{"compound": "Ga1 Ir1 La1", "space_group": "#62", "method": "r2SCAN", "energy above the convex hull [meV atom⁻¹]": 0.0, "cohesive energy Ec [eV atom⁻¹]": 5.48, "DOS at the Fermi level [per eV per atom]": 0.62, "bare electronic specific heat coefficient γ [mJ/(mol K²)]": 4.41, "density ρ [g/cm³]": 10.64, "formation enthalpy with spin-orbit coupling [eV atom⁻¹]": -0.839}
{"compound": "Co1 Hf1 Pt2", "space_group": "#139", "method": "r2SCAN", "energy above the convex hull [meV atom⁻¹]": 43, "cohesive energy Ec [eV atom⁻¹]": 6.45, "DOS at the Fermi level [per eV per atom]": 0.41, "bare electronic specific heat coefficient γ [mJ/(mol K²)]": 3.84, "density ρ [g/cm³]": 16.99, "formation enthalpy with spin-orbit coupling [eV atom⁻¹]": -0.831}
{"compound": "Fe3V5O16", "space_group": "P2", "method": "r2SCAN+U", "energy above the convex hull [meV atom⁻¹]": 34, "DOS at the Fermi level [per eV per atom]": 0.011, "bare electronic specific heat coefficient γ [mJ/(mol K²)]": 0.7, "density ρ [g/cm³]": 4.74}
{"compound": "Al4 Sn9 Sr7", "space_group": "#42", "method": "r2SCAN", "energy above the convex hull [meV atom⁻¹]": 40, "cohesive energy Ec [eV atom⁻¹]": 3.35, "DOS at the Fermi level [per eV per atom]": 0.35, "bare electronic specific heat coefficient γ [mJ/(mol K²)]": 16.6, "density ρ [g/cm³]": 4.78, "formation enthalpy with spin-orbit coupling [eV atom⁻¹]": -0.539}
{"compound": "a-Hf-La-Si-O-N (cation ratio Hf:La:Si = 50:39:11, N/(N+O) = 0.26)", "method": "r2SCAN+rVV10", "remark": "a learned potential made the glass", "S_vib at room temperature [k_B per atom]": 2.68, "E_ZPE [meV atom⁻¹]": 64.6}
{"compound": "CsNpI6", "space_group": "R-3m", "method": "r2SCAN+rVV10", "energy above the convex hull [meV atom⁻¹]": 91, "cohesive energy Ec [eV atom⁻¹]": 2.91, "DOS at the Fermi level [per eV per atom]": 0.36, "bare electronic specific heat coefficient γ [mJ/(mol K²)]": 6.88, "density ρ [g/cm³]": 5.11, "formation enthalpy with spin-orbit coupling [eV atom⁻¹]": -1.107}
{"compound": "A15 Nb3Ga", "experiment": "Sommerfeld coefficient = 46 mJ/(mol K²) (by heat capacity)", "method": "PBEsol+DMFT", "Sommerfeld coefficient γ [mJ/(mol K²)]": 18.796}
{"compound": "BaRhIn", "space_group": "Pnma", "method": "r2SCAN", "energy above the convex hull [meV atom⁻¹]": 30, "cohesive energy Ec [eV atom⁻¹]": 3.77, "DOS at the Fermi level [per eV per atom]": 0.51, "bare electronic specific heat coefficient γ [mJ/(mol K²)]": 3.63, "density ρ [g/cm³]": 7.61}